Computed values

[DFT (r2SCAN)] Ta2MnC in P63/mmc, hexagonal: mean atomic volume = 14.5 Å³/atom
[r2SCAN+D3(BJ)] C8H6O2 in P21/c: mean atomic volume = 9.9 Å³/atom
[PBE0] monoclinic HfO2 in P21/c, monoclinic, substitutional Y impurity at the Hf site next to a substitutional N impurity at the O site (YHf–NO) (remark: the host may rearrange around N_O–Y_Hf(+5); N_O–Y_Hf(+5) may not be converged): transition level ε(5+/4+) measured from the VBM = 0.80 eV
[DFT (r2SCAN)] chalcopyrite-type CuPN2 (remark: signs depend on the cell's orientation): ionic contribution to the clamped EO tensor element r41 = -0.79 pm/V, ionic contribution to the clamped EO tensor element r63 = -0.56 pm/V
[r2SCAN with HSE06 band edges] Wadsley–Roth Nb9O21(PO4) in I-4, tetragonal, vacancy on the O sublattice (VO), site 8g at 0.18 0.78 0.02 (remark: further charges may be stable; By its imaginary polar vibration the perfect crystal would distort at 0 K, and these numbers are for the undistorted form): transition level ε(2+/+) measured from the VBM = 3.68 eV, transition level ε(2+/+) measured down from the CBM = 0.01 eV, transition level ε(+/0) measured from the VBM = 3.69 eV, donor ionization energy (+/0) = 0.00 eV
[DFT-PBEsol] MgCd2Zn2O5 in R3m, rhombohedral: lowest zone-centre optic mode frequency (negative when imaginary) = 33.72 cm^-1, isotropic average of the lattice thermal conductivity tensor at 300 K = 11.51 W/m-K, in-plane (⊥ c) lattice thermal conductivity at 300 K = 15.05 W/m-K, directionally averaged lattice thermal conductivity at 300 K without isotope scattering = 12.09 W/m-K
[HSE06+BSE] RbKS in F-43m: ground-state direct-exciton binding energy = 0.695 eV, photon energy of the first optically allowed exciton resonance = 2.781 eV, BSE refractive index at 589 nm = 2.194
[DFT (r2SCAN)] Nb3Ru in Fm-3m, cubic: spectral reflectance R(λ) at 450 nm = 62 %, spectral reflectance R(λ) at 550 nm = 64 %, spectral reflectance R(λ) at 633 nm = 67 %, spectral reflectance R(λ) at 650 nm = 67 %
[r2SCAN+rVV10] K2PdAs2 in Cmcm: E_hull = 0.0 meV atom⁻¹, atomisation energy per atom = 3.09 eV atom⁻¹, calculated density = 4.05 g/cm³
[DFT (r2SCAN)] LiN3 in C2/m: shear modulus = 17.1 GPa, Young modulus = 44.9 GPa, Poisson's ratio ν = 0.31, calculated density = 1.90 g/cm³, bulk modulus B = 34.8 GPa, elastic anisotropy index Aᵁ = 8.6; vs expt.: density = 1.83 g/cm³ (monoclinic), bulk modulus = 19.1 GPa (equation of state)
[r2SCAN+rVV10] CrSeS in P63mc, hexagonal: √⟨u²⟩ per Cartesian component for Cr at 0 K = 0.041 angstrom, √⟨u²⟩ per Cartesian component for Se at 0 K = 0.041 angstrom, √⟨u²⟩ per Cartesian component for S at 0 K = 0.049 angstrom
[r2SCAN+rVV10] Cs2ZrSnTe4 in P2/c: computed minimum vertical gap between the valence and conduction bands = 1.02 eV
[hybrid DFT (HSE06)] Y5Sc3S8 in R-3m, rhombohedral: computed E_gap = 0.00 eV
[r2SCAN+D3(BJ)] La2SnCl2 in R-3m, rhombohedral: average electron effective mass = 0.37 m_e
[DFT (r2SCAN)] Mg4Au2Ga in R-3m, rhombohedral: EFG tensor eigenvalue Vzz for Ga = 1.30 ×10²¹ V/m², Ga-site field-gradient asymmetry parameter = 0.00, size of the Ga NMR quadrupolar coupling CQ = 5.36 MHz, maximum gallium nuclear quadrupole resonance (NQR) frequency = 2.68 MHz
[r2SCAN+rVV10] InSn3Bi in Pnma, orthorhombic: In 5s electron count per atom (filled states) = 1.4, DOS-weighted average of E − EF over occupied In 5s states = -4.91 eV, In 5p electron count per atom (filled states) = 1.8, Sn 5s electron count per atom (filled states) = 1.6, DOS-weighted average of E − EF over occupied Sn 5s states = -6.68 eV, Sn 5p electron count per atom (filled states) = 2.3
[DFT (r2SCAN)] La2PtZn5 in Cmcm, orthorhombic: average volume of lanthanum atoms by Bader partitioning = 22.2 Å³, average volume of platinum atoms by Bader partitioning = 29.2 Å³, average volume of zinc atoms by Bader partitioning = 17.6 Å³
[DFT (r2SCAN)] B2 NiGa in Pm-3m, cubic: shortest Ni–Ga distance = 2.49 angstrom
[DFT (r2SCAN)] ordered Ge0.4375Si0.5625 in P1, triclinic: me* at 9° from b = 0.27 m_e, effective mass of conduction electrons along a direction inclined 31° to the reciprocal lattice vector a* = 0.29 m_e, electron effective mass me* at 19° from the (001) normal = 0.39 m_e
[DD-RSH-CAM] Ru3Al2Si3 in P-1, triclinic, interstitial Al (Al_i): transition level ε(3+/+) measured from the VBM = 0.16 eV, transition level ε(3+/+) measured down from the CBM = 0.26 eV
[r2SCAN with HSE06 band edges] Lu3Ga5O12 garnet, substitutional Si impurity at the Ga site (SiGa), site 24d at 0.38 0 0.25, in the growth that favours it most: formation energy for EF in the middle of the band gap = -1.20 eV
[r2SCAN+rVV10] Cs2Cu2AuI6 in C2/m: valence-band separation Ev1 − Ev2 within the VBM spin channel = 0.20 eV
[r2SCAN+rVV10] Ba8Pd3Au in R-3m: EFG tensor eigenvalue Vzz for Pd = -1.86 ×10²¹ V/m², Pd-site field-gradient asymmetry parameter = 0.91, size of the Pd NMR quadrupolar coupling CQ = 29.7 MHz, maximum palladium nuclear quadrupole resonance (NQR) frequency = 7.97 MHz
[DFT (r2SCAN)] GdPtGe in Pnma, orthorhombic (remark: metallic, and in good metals electrons carry most of the heat): ratio of bulk modulus to shear modulus = 2.20, longitudinal sound velocity = 4.12 km/s, shear wave velocity = 2.19 km/s, average sound velocity = 2.45 km/s, Debye characteristic temperature = 269 K, lower limit of lattice thermal conductivity = 0.65 W/m-K